First-principles data

[r²SCAN] O21P6SiTh2 (P21/m): volume = 14.4 Å³ per atom
[r²SCAN] L21 GaIr2Mn: volume = 13.9 Å³ per atom
[PBEsol+D3(BJ)] BrKSe3 (R3m): volume = 30.6 Å³ per atom
[r²SCAN] AsISe (Pmn21): volume = 32.5 Å³ per atom [expt.: AsISe (P21/c): volume = 30.09 Å³/atom (diffraction)]
[PET-OMAD-S (machine-learned potential)] Ge5Si (I-4m2): volume = 22.2 Å³ per atom
[r²SCAN] Ca5Ga2N4 (calcium gallium nitride) (Cmce): volume = 17.4 Å³ per atom
[r2SCAN+rVV10] K2PdC2 (potassium palladium carbide) (P-3m1): volume = 23.3 Å³ per atom
[r²SCAN] ThHfO4 (C2/c): volume = 13.6 Å³ per atom
[PET-OMAD-S (machine-learned potential)] In2AlN3 (indium aluminum nitride) (I-4m2): volume = 13.7 Å³ per atom
[r²SCAN] TcSb (technetium antimonide) (P213): volume = 18.1 Å³ per atom
[PBE+D3(BJ)] zinc-blende boron monoarsenide, (001)-plane biaxial strain: -1.5%: volume = 13.3 Å³ per atom [expt.: unstrained BAs (F-43m): volume = 13.63 Å³/atom (diffraction)]
[HSE06] Ca2GeO6Ti (P4/m): volume = 10.7 Å³ per atom